tetragonal Nb5Ba2O9 (No. 123), biaxial ε∥ = +2%, (001) plane
functional: DFT-PBEsol
mean atomic volume: 13.5 Å^3/atom
lab value: unstrained Nb5Ba2O9 (P4/mmm): volume = 13.29 Å³/atom (diffraction)

hexagonal Al3CoZr3Ge2 (No. 189)
functional: DFT (r2SCAN)
mean atomic volume: 16.9 Å^3/atom

tetragonal RhNi2Ti (No. 123)
functional: DFT (r2SCAN)
mean atomic volume: 12.3 Å^3/atom

orthorhombic C2H3P (No. 36)
functional: PBEsol+D3(BJ)
mean atomic volume: 11.4 Å^3/atom

trigonal PbHfSe3Te (No. 156)
functional: r2SCAN+D3(BJ)
mean atomic volume: 28.0 Å^3/atom

rhombohedral PtZnSr2O6 (No. 148)
functional: DFT (r2SCAN)
mean atomic volume: 12.4 Å^3/atom

Mg5STe4 (I-4m2)
functional: DFT (LDA)
mean atomic volume: 29.8 Å^3/atom

monoclinic AlIr2DyCa (No. 5)
functional: hybrid DFT (HSE06)
mean atomic volume: 20.1 Å^3/atom

Ho3VO6 (R-3)
functional: DFT (r2SCAN)
mean atomic volume: 13.3 Å^3/atom

TiV3NiZn (I4/mmm)
functional: r2SCAN+rVV10
mean atomic volume: 13.2 Å^3/atom

tetragonal PdCo2Zr3 (No. 123)
functional: DFT (r2SCAN)
mean atomic volume: 17.2 Å^3/atom

Ti2AlC (R-3m), -0.5% biaxial strain in the (11-20) plane
functional: DFT (r2SCAN)
mean atomic volume: 13.8 Å^3/atom

tetragonal YLaPo2 (No. 123)
functional: DFT (r2SCAN)
mean atomic volume: 34.4 Å^3/atom

tetragonal Zn3CoLa4 (No. 123)
functional: DFT (r2SCAN)
mean atomic volume: 25.6 Å^3/atom

triclinic PuC10O2N2H10Cl4 (No. 2)
functional: r2SCAN+rVV10
mean atomic volume: 12.5 Å^3/atom
lab value: volume = 12.79 Å³/atom (100 K, diffraction)

hexagonal CrTiC2 (No. 194)
functional: DFT (r2SCAN)
mean atomic volume: 9.1 Å^3/atom

La3Co3Sn (P63/m)
functional: DFT (r2SCAN)
mean atomic volume: 24.9 Å^3/atom

trigonal Ga2PdZnTe5 (No. 156)
functional: r2SCAN+rVV10
mean atomic volume: 28.0 Å^3/atom

cubic RhSrLiH6 (No. 216)
functional: DFT (r2SCAN)
mean atomic volume: 10.8 Å^3/atom

monoclinic HgCuPCl (No. 12)
functional: r2SCAN+rVV10
mean atomic volume: 22.4 Å^3/atom

tetragonal Sc2Y6CN (No. 123)
functional: DFT (LDA)
mean atomic volume: 22.8 Å^3/atom

CdInO2 (R-3m)
functional: DFT (r2SCAN)
mean atomic volume: 14.1 Å^3/atom

SrMgP3O2N5 (P21/c)
functional: DFT (r2SCAN)
mean atomic volume: 11.8 Å^3/atom

orthorhombic SiS2, uniaxial [100] strain of +1.5%
functional: optPBE-vdW
mean atomic volume: 25.6 Å^3/atom
lab value: unstrained SiS2 (Ibam): volume = 24.65 Å³/atom (diffraction)

GaNb4S8 (F-43m)
functional: revPBE
mean atomic volume: 20.1 Å^3/atom
lab value: volume = 19.15 Å³/atom (50 K, diffraction)

orthorhombic PdNiNb (No. 59)
functional: DFT-PBEsol
mean atomic volume: 14.0 Å^3/atom

tetragonal Sn4Fe (No. 124)
functional: DFT (r2SCAN)
remark: doubtful
mean atomic volume: 22.7 Å^3/atom

tetragonal InCoSc2C (No. 123)
functional: DFT (r2SCAN)
mean atomic volume: 16.2 Å^3/atom

orthorhombic PdKCsI4 (No. 47)
functional: TM
mean atomic volume: 44.8 Å^3/atom

Bi2Se3 (P21/m)
functional: SCAN+rVV10
mean atomic volume: 30.4 Å^3/atom
lab value: Bi2Se3 (R-3m): volume = 28.38 Å³/atom (diffraction)

monoclinic AlMgTlI2Br4 (No. 5)
functional: DFT (LDA)
mean atomic volume: 30.6 Å^3/atom

hexagonal Fe13Y3B2 (No. 191)
functional: DFT (r2SCAN)
mean atomic volume: 13.7 Å^3/atom